Simulation summary

r2SCAN+rVV10 predicts that FrAuSiS3 (space group C2/m, monoclinic) has a high-frequency edge of the phonon DOS of 599 cm-1, a maximum ωLO(Γ) of 599 cm-1, an average phonon wavenumber of 215 cm-1, a Debye temperature from the mean phonon frequency of 412 K, a widest phononic band gap of 69 cm-1 and a vibrational energy at 0 K of 39.9 meV per atom.
r2SCAN with HSE06 band edges gives C on O's site in In2O3 (space group Pbcn) (site 8d at 0.15 0.39 0.4) (remark: further charges may be stable) a donor level (0/+) above Ev of 2.46 eV and a donor ionization energy (0/+) of 0.01 eV.
r2SCAN+rVV10 gives TaWS4 (space group Amm2, orthorhombic) an interband imaginary permittivity ε″ at 0.5 eV of 26, an interband imaginary permittivity ε″ at 0.75 eV of 9.3, an interband imaginary permittivity ε″ at 1 eV of 4.3, an interband imaginary permittivity ε″ at 1.25 eV of 1.1, an interband imaginary permittivity ε″ at 1.5 eV of 0.51 and an interband imaginary permittivity ε″ at 2 eV of 0.51.
OFR2 predicts that NaUO4 (space group R-3m, rhombohedral) has a mean atomic volume of 13.1 Å^3/atom. As measured, it has a volume of 13.28 Å³/atom (diffraction).
r2SCAN meta-GGA gives MnRuRhZn (space group F-43m, cubic) a magnetic moment per atom of 0.00 μ_B/atom.
r2SCAN with HSE06 band edges predicts that interstitial H in K2LiAlP2 (space group Ibam) (in the growth that favours it most) has a defect formation energy at the valence band maximum (q = +1) of 0.29 eV and a defect formation energy at the valence band maximum (q = -1) of 3.16 eV.
PBEsol+SOC gives TiV4Mo3 (space group P4/mmm, tetragonal) a computed band-gap energy of 0.00 eV.
DFT-LDA predicts that HfMoS4 (space group Pm, monoclinic) has a ΔHf of -1.20 eV per atom.
RPA+ on HSE06's orbitals gives Mo diffusing interstitially in hexagonal BN (2+ charge state, unpaired electrons: 2) (remark: this method missed its lab check) a migration barrier in the (0 0 1) plane of 1.59 eV.
r2SCAN meta-GGA gives Ti2CoIr9 (space group P4/mmm, tetragonal) a Co–Ir nearest-neighbor distance of 2.68 Å, a shortest Ir–Ir distance of 2.68 Å and a Ti–Ir nearest-neighbor distance of 2.71 Å.
r2SCAN with hybrid band edges gives the a-La0.6Al0.4O1.5–GaN interface (remark: a learned potential made the glass; this method failed a lab check: barrier for electrons) a conduction band offset (La0.6Al0.4O1.5 relative to GaN) of 1.794 eV.
r2SCAN meta-GGA predicts that Nb4B3C2 (space group Cmcm, orthorhombic) has a worst-axis ρ0λ of 69.1 ×10⁻¹⁶ Ω m².
LAK predicts that a neutral Mg antisite on the Pd site (Mg_{Pd}) in Mg3Y3PtPd2 (space group P31m, trigonal) (54-atom cell, chemical potentials of the pure elements) (remark: doubtful: it includes the strain energy of another functional's geometry) has a defect formation enthalpy ΔHf of 2.40 eV.
r2SCAN meta-GGA gives Dy2O2Te (space group I4/mmm, tetragonal) a main component Vzz of the EFG tensor at O of 0.79 ×10²¹ V/m², a quadrupole asymmetry parameter for oxygen of 0.00, a magnitude of e²qQ/h at the O site of 0.489 MHz, a highest O NQR frequency of 0.147 MHz, a main component Vzz of the EFG tensor at Te of -2.59 ×10²¹ V/m² and a quadrupole asymmetry parameter for tellurium of 0.00.
r2SCAN meta-GGA gives Y3AsS2 (space group P-3m1, trigonal) an Y–S nearest-neighbor distance of 2.79 Å and an Y–As nearest-neighbor distance of 2.84 Å.
r2SCAN meta-GGA gives BaCaAuSi3 (space group Fmmm, orthorhombic) a DOS(EF) of 0.18 per eV per atom.